BiCCaLa2 (No. 123) / r2SCAN+rVV10 (remark: metallic, and in good metals electrons carry most of the heat) / ratio of bulk to shear moduli (K/G) 1.48 / longitudinal elastic wave velocity (vl) 4.25 km s⁻¹ / S-wave velocity VS 2.53 km s⁻¹ / mean sound velocity vm 2.80 km s⁻¹ / Debye temperature (ΘD) 277 K / lower limit of lattice thermal conductivity 0.57 W/m·K
Ba2CaIn2P4 (No. 12) / r2SCAN+rVV10 / ratio of bulk to shear moduli (K/G) 1.74 / longitudinal elastic wave velocity (vl) 4.32 km s⁻¹ / S-wave velocity VS 2.47 km s⁻¹ / mean sound velocity vm 2.74 km s⁻¹ / Debye temperature (ΘD) 273 K / lower limit of lattice thermal conductivity 0.58 W/m·K
TiCoIrAl (F-43m) / DFT-r2SCAN (remark: metallic, and in good metals electrons carry most of the heat) / ratio of bulk to shear moduli (K/G) 1.94 / longitudinal elastic wave velocity (vl) 5.93 km s⁻¹ / S-wave velocity VS 3.27 km s⁻¹ / mean sound velocity vm 3.65 km s⁻¹ / Debye temperature (ΘD) 457 K / lower limit of lattice thermal conductivity 1.2 W/m·K
BaNi(CO3)2 (R-3) / r2SCAN+U / ratio of bulk to shear moduli (K/G) 2.90 / longitudinal elastic wave velocity (vl) 5.41 km s⁻¹ / S-wave velocity VS 2.63 km s⁻¹ / mean sound velocity vm 2.96 km s⁻¹ / Debye temperature (ΘD) 381 K / lower limit of lattice thermal conductivity 1.1 W/m·K
S8Sc6Zr (No. 225) / DFT-r2SCAN (remark: metallic, and in good metals electrons carry most of the heat) / ratio of bulk to shear moduli (K/G) 1.62 / longitudinal elastic wave velocity (vl) 6.88 km s⁻¹ / S-wave velocity VS 4.01 km s⁻¹ / mean sound velocity vm 4.45 km s⁻¹ / Debye temperature (ΘD) 500 K / lower limit of lattice thermal conductivity 1.2 W/m·K
PSi3Zr5 (No. 193) / DFT-r2SCAN (remark: metallic, and in good metals electrons carry most of the heat) / ratio of bulk to shear moduli (K/G) 1.47 / longitudinal elastic wave velocity (vl) 6.75 km s⁻¹ / S-wave velocity VS 4.03 km s⁻¹ / mean sound velocity vm 4.46 km s⁻¹ / Debye temperature (ΘD) 504 K / lower limit of lattice thermal conductivity 1.2 W/m·K
Ni3Se4Ta (No. 215) / DFT-r2SCAN / ratio of bulk to shear moduli (K/G) 2.37 / longitudinal elastic wave velocity (vl) 3.23 km s⁻¹ / S-wave velocity VS 1.68 km s⁻¹ / mean sound velocity vm 1.88 km s⁻¹ / Debye temperature (ΘD) 203 K / lower limit of lattice thermal conductivity 0.48 W/m·K
AuPdTi4 (No. 123) / DFT-r2SCAN (remark: metallic, and in good metals electrons carry most of the heat) / ratio of bulk to shear moduli (K/G) 2.72 / longitudinal elastic wave velocity (vl) 5.15 km s⁻¹ / S-wave velocity VS 2.56 km s⁻¹ / mean sound velocity vm 2.87 km s⁻¹ / Debye temperature (ΘD) 336 K / lower limit of lattice thermal conductivity 0.88 W/m·K
FeGa2Ru4Sc (No. 123) / DFT-r2SCAN (remark: metallic, and in good metals electrons carry most of the heat) / ratio of bulk to shear moduli (K/G) 2.08 / longitudinal elastic wave velocity (vl) 5.97 km s⁻¹ / S-wave velocity VS 3.23 km s⁻¹ / mean sound velocity vm 3.61 km s⁻¹ / Debye temperature (ΘD) 446 K / lower limit of lattice thermal conductivity 1.2 W/m·K
MgRu3Ta2 (No. 123) / DFT-r2SCAN (remark: metallic, and in good metals electrons carry most of the heat) / ratio of bulk to shear moduli (K/G) 1.70 / longitudinal elastic wave velocity (vl) 5.29 km s⁻¹ / S-wave velocity VS 3.04 km s⁻¹ / mean sound velocity vm 3.37 km s⁻¹ / Debye temperature (ΘD) 402 K / lower limit of lattice thermal conductivity 1.0 W/m·K
chalcopyrite CuInS2 (No. 122) / DFT-r2SCAN / ratio of bulk to shear moduli (K/G) 2.70 / longitudinal elastic wave velocity (vl) 4.81 km s⁻¹ / S-wave velocity VS 2.39 km s⁻¹ / mean sound velocity vm 2.69 km s⁻¹ / Debye temperature (ΘD) 289 K / lower limit of lattice thermal conductivity 0.70 W/m·K; vs measured: Debye temperature 273 K (calorimetric, low-temperature heat capacity)
C3N3Sn2Ti8 (No. 164) / DFT-r2SCAN (remark: metallic, and in good metals electrons carry most of the heat) / ratio of bulk to shear moduli (K/G) 1.47 / longitudinal elastic wave velocity (vl) 7.93 km s⁻¹ / S-wave velocity VS 4.73 km s⁻¹ / mean sound velocity vm 5.24 km s⁻¹ / Debye temperature (ΘD) 679 K / lower limit of lattice thermal conductivity 1.8 W/m·K
Sc5Zr3 (No. 31) / DFT-r2SCAN (remark: metallic, and in good metals electrons carry most of the heat) / ratio of bulk to shear moduli (K/G) 1.83 / longitudinal elastic wave velocity (vl) 5.28 km s⁻¹ / S-wave velocity VS 2.97 km s⁻¹ / mean sound velocity vm 3.30 km s⁻¹ / Debye temperature (ΘD) 340 K / lower limit of lattice thermal conductivity 0.75 W/m·K
C6H6MnO6S (No. 62) / r2SCAN+rVV10 / ratio of bulk to shear moduli (K/G) 2.62 / longitudinal elastic wave velocity (vl) 4.65 km s⁻¹ / S-wave velocity VS 2.34 km s⁻¹ / mean sound velocity vm 2.62 km s⁻¹ / Debye temperature (ΘD) 353 K / lower limit of lattice thermal conductivity 1.1 W/m·K
BaCaVF7 (P21/c) / r2SCAN+U / ratio of bulk to shear moduli (K/G) 2.41 / longitudinal elastic wave velocity (vl) 4.58 km s⁻¹ / S-wave velocity VS 2.37 km s⁻¹ / mean sound velocity vm 2.65 km s⁻¹ / Debye temperature (ΘD) 325 K / lower limit of lattice thermal conductivity 0.88 W/m·K
eta-carbide Al2CNiTi3 / DFT-r2SCAN (remark: metallic, and in good metals electrons carry most of the heat) / ratio of bulk to shear moduli (K/G) 1.46 / longitudinal elastic wave velocity (vl) 8.20 km s⁻¹ / S-wave velocity VS 4.90 km s⁻¹ / mean sound velocity vm 5.43 km s⁻¹ / Debye temperature (ΘD) 683 K / lower limit of lattice thermal conductivity 1.8 W/m·K
Al2MgMnRh2Ti2 (No. 115) / DFT-r2SCAN (remark: metallic, and in good metals electrons carry most of the heat) / ratio of bulk to shear moduli (K/G) 2.21 / longitudinal elastic wave velocity (vl) 6.12 km s⁻¹ / S-wave velocity VS 3.25 km s⁻¹ / mean sound velocity vm 3.63 km s⁻¹ / Debye temperature (ΘD) 440 K / lower limit of lattice thermal conductivity 1.2 W/m·K
ZrAuB (Cmcm) / DFT-r2SCAN (remark: metallic, and in good metals electrons carry most of the heat) / ratio of bulk to shear moduli (K/G) 1.73 / longitudinal elastic wave velocity (vl) 5.40 km s⁻¹ / S-wave velocity VS 3.08 km s⁻¹ / mean sound velocity vm 3.43 km s⁻¹ / Debye temperature (ΘD) 419 K / lower limit of lattice thermal conductivity 1.1 W/m·K
Au6LaSi2 (No. 123) / DFT-r2SCAN (remark: metallic, and in good metals electrons carry most of the heat) / ratio of bulk to shear moduli (K/G) 5.18 / longitudinal elastic wave velocity (vl) 3.36 km s⁻¹ / S-wave velocity VS 1.32 km s⁻¹ / mean sound velocity vm 1.49 km s⁻¹ / Debye temperature (ΘD) 167 K / lower limit of lattice thermal conductivity 0.47 W/m·K
scheelite-type KO4Ru / DFT-r2SCAN / ratio of bulk to shear moduli (K/G) 2.11 / longitudinal elastic wave velocity (vl) 3.52 km s⁻¹ / S-wave velocity VS 1.90 km s⁻¹ / mean sound velocity vm 2.12 km s⁻¹ / Debye temperature (ΘD) 246 K / lower limit of lattice thermal conductivity 0.62 W/m·K
BrCa2P (No. 166) / r2SCAN+rVV10 / ratio of bulk to shear moduli (K/G) 1.55 / longitudinal elastic wave velocity (vl) 5.00 km s⁻¹ / S-wave velocity VS 2.95 km s⁻¹ / mean sound velocity vm 3.26 km s⁻¹ / Debye temperature (ΘD) 325 K / lower limit of lattice thermal conductivity 0.68 W/m·K
CoNi2Zn3 (Cmmm) / DFT-r2SCAN (remark: metallic, and in good metals electrons carry most of the heat) / ratio of bulk to shear moduli (K/G) 2.39 / longitudinal elastic wave velocity (vl) 5.30 km s⁻¹ / S-wave velocity VS 2.75 km s⁻¹ / mean sound velocity vm 3.08 km s⁻¹ / Debye temperature (ΘD) 403 K / lower limit of lattice thermal conductivity 1.2 W/m·K
orthorhombic Cr2Mo3O12 / r2SCAN+U / ratio of bulk to shear moduli (K/G) 1.25 / longitudinal elastic wave velocity (vl) 4.97 km s⁻¹ / S-wave velocity VS 3.10 km s⁻¹ / mean sound velocity vm 3.41 km s⁻¹ / Debye temperature (ΘD) 403 K / lower limit of lattice thermal conductivity 0.98 W/m·K
AgF4Pb (No. 140) / DFT-r2SCAN / ratio of bulk to shear moduli (K/G) 3.33 / longitudinal elastic wave velocity (vl) 3.71 km s⁻¹ / S-wave velocity VS 1.72 km s⁻¹ / mean sound velocity vm 1.94 km s⁻¹ / Debye temperature (ΘD) 230 K / lower limit of lattice thermal conductivity 0.63 W/m·K